| Compound | Symmetry | Functional | Result | lab value |
|---|---|---|---|---|
| Rh<sub>6</sub>FeNb | P4/mmm, tetragonal | DFT (r2SCAN) | net magnetic moment μ 0.50 μB per atom | - |
| beta-SnLi | I4<sub>1</sub>/amd, tetragonal | DFT (r2SCAN) | volume 21.1 A^3/atom | SnLi (P2/m): volume = 20.53 Å³/atom (diffraction) |
| Cu4Au2Zn | I4/mmm | DFT (r2SCAN) | density of states at the Fermi level 0.27 per eV per atom | - |
| Y3PdAu2 | P4/mmm | DFT (r2SCAN) | volume 22.5 A^3/atom | - |
| C4H13Cl2N5O2 | C2/c | r2SCAN+rVV10 | average electron effective mass 7.50 m0 | - |
| CsRb3Na8 | P3m1 | DFT (r2SCAN) | E<sub>f</sub> 0.00 eV atom⁻¹ | - |
| Al<sub>2</sub>GaScP<sub>4</sub> | C2/m, monoclinic | DFT (r2SCAN) | calculated density 3.562 g/cm³; mean nearest-neighbour distance 2.514 angstrom; unit cell dimension a 12.06 angstrom; b-axis lattice constant 3.615 angstrom; c-axis lattice parameter 6.343 angstrom; β (conventional cell) 99.46 degrees | - |
| monoclinic KNd2NbO6 | C2/m | DFT (r2SCAN) | compression modulus 109 GPa | - |